DFT results

DD-r2SCANH with spin-orbit coupling run on ZnIn2Te2O10 (space group P42/mnm) finished: computed band-gap energy = 3.76 eV
MACE-MPA-0 (machine-learned potential) run on rock salt ScAs, under an applied pressure of 4 GPa finished: V/N = 19.8 A^3/atom; vs expt.: ScAs (Fm-3m) at ambient pressure: volume 20.39 Å³/atom (diffraction)
HSE06 run on CsBi2BS5 (space group P21/m) finished: computed band-gap energy = 2.46 eV
SevenNet-0 (machine-learned potential) run on MoZrN2 (space group P4/nmm) finished: heat of formation = -0.94 eV atom⁻¹